First-principles data

V₄GaS₈ [F4̄3m, cubic] / DFT (r2SCAN) / spin moment of V 1.15 μB; vs experiment: V4GaS8 (rhombohedral lacunar spinel, R3m): ordered moment = 0.22 μB (for V, 1.5 K, powder neutron diffraction)